DFT results

HSE06 predicts that cubic YP (yttrium monophosphide) (Fm3̄m, #225) has a volume of 22.7 Å3/atom. Experimentally, it has a volume of 22.57 Å³/atom (diffraction).
r2SCAN predicts that tetragonal Li₂RhPtCd₂In₂ (P4̄m2, #115) has a volume of 17.0 Å3/atom.
r2SCAN gives orthorhombic Ag₉Zn (Pmmm, #47) a volume of 17.0 Å3/atom.
PET-OMat-S (machine-learned potential) predicts that trigonal RuAgCo (P3m1, #156) has a volume of 14.3 Å3/atom.
HSE06+D3(BJ) predicts that TiSn2NbSe8 (P3m1) (-2% biaxial strain in the (0001) plane) has a volume of 21.8 Å3/atom.
HSE06 gives trigonal Rb₂PbCl₆ (rubidium hexachloroplumbate) (P3̄m1, #164) a volume of 32.2 Å3/atom. Measurements on Rb2PbCl6 (Fm-3m) find a volume of 29.46 Å³/atom (diffraction).
r2SCAN predicts that monoclinic YMg₁₁Ni (C2/m, #12) has a volume of 21.9 Å3/atom.
PBEsol gives tetragonal PbNb₂GaSb₂ (P4̄m2, #115) a volume of 20.4 Å3/atom.
EAM (force field) predicts that cubic Ti₃Cu (Pm3̄m, #221) has a volume of 16.4 Å3/atom. Experimentally, Ti3Cu (P4/mmm) has a volume of 15.53 Å³/atom (diffraction).
HSE06 gives orthorhombic AlAsO₃ (aluminum arsenite) (Pnma, #62) a volume of 9.8 Å3/atom.
r²SCAN+rVV10 gives C5H8LiNO4 (P1) a volume of 8.0 Å3/atom. Experiment gives C5H8LiNO4 (P1) a volume of 8.31 Å³/atom (143 K, diffraction).
r2SCAN gives tetragonal TiW (I4/mmm, #139) a volume of 16.1 Å3/atom.
PET-OMAD-S (machine-learned potential) gives monoclinic AlBP₂ (Cm, #8) a volume of 15.7 Å3/atom.
r²SCAN+U predicts that cubic Sr₂MnAmO₆ (Fm3̄m, #225) has a volume of 13.4 Å3/atom.
r2SCAN predicts that tetragonal ScRu₂Be₂ (P4/mbm, #127) has a volume of 12.3 Å3/atom.
r2SCAN gives rhombohedral InMoF₆ (R3̄, #148) a volume of 14.4 Å3/atom.